At the HSE06 level, ordered Cd0.875Hg0.125S0.875Se0.125 in R3m shows a calculated direct gap E_g,dir of 1.109 eV.
At the MS-PBEl level, Mg3BN3 in P4/mmm (under 8 GPa pressure) shows a calculated direct gap E_g,dir of 0.646 eV.
At the r2SCAN level, the barium gold oxide BaAu2O4 in I41/a shows a calculated direct gap E_g,dir of 1.893 eV.
At the PBEsol level, the beryllium zinc telluride BeZn3Te4 in I-42m shows a calculated direct gap E_g,dir of 1.767 eV.
According to r2SCAN+rVV10, GaSb3Se4Te2 in R3m (biaxially strained by +1.6% in the (0001) plane) (remark: doubtful: the gap is so narrow that the bands may be crossed or inverted) has a calculated direct gap E_g,dir of 0.463 eV.
According to HSE06, the titanium platinum gallium antimonide Ti2Pt2GaSb in I-42d has a calculated direct gap E_g,dir of 1.432 eV.
At the mTASK level, SnGeSi4 in Imm2 (under 0.5 GPa pressure) shows a calculated direct gap E_g,dir of 0.938 eV.
At the B1WC level, AgGaP2SeS5 in P1 shows a calculated direct gap E_g,dir of 2.346 eV.
At the EV93 level, the (010) surface of HgZnS2 in Pna21 (7.9 Å film) shows a calculated direct gap E_g,dir of 1.968 eV.
At the r2SCAN+rVV10 level, GeSSe in P63mc (keeping the SnSSe lattice) shows a calculated direct gap E_g,dir of 0.517 eV.
According to PBEsol, ordered Al0.5In0.5P in Pmn21 has a calculated direct gap E_g,dir of 1.447 eV. Experiment gives Al0.5In0.5P (zincblende random alloy, F-43m) a smallest direct gap of 2.6 eV (film, low-temperature optical absorption).
At the HSE06 level, BaScLiSSe2 in Cmcm (biaxially strained by +2% in the (100) plane) shows a calculated direct gap E_g,dir of 2.427 eV, a strain energy per atom of 6.052 meV atom⁻¹ and a mean in-plane normal stress in the tension-positive convention of 2.015 GPa.
According to r2SCANh+SOC, the lanthanum copper tin sulfide LaCuSnS3 in Ama2 (keeping the YCuSnS3 lattice) (remark: doubtful: a control may not isolate what it is meant to, or may not be quite as described) has a calculated direct gap E_g,dir of 2.131 eV.
At the r2SCAN0 level, the thallium copper sulfide TlCu3S2 in C2/m shows a calculated direct gap E_g,dir of 2.256 eV.
At the HSE06 level, YAlO2S in P4mm (biaxially strained by -3.6% in the (001) plane) shows a calculated direct gap E_g,dir of 4.567 eV, an optical transition energy (median) of 9.670 eV, a strain energy per atom of 42.38 meV atom⁻¹ and a mean in-plane normal stress in the tension-positive convention of -13.54 GPa.
According to r2SCAN+D3(BJ)-ATM, CdZrO3 in Pnma has a calculated direct gap E_g,dir of 3.263 eV.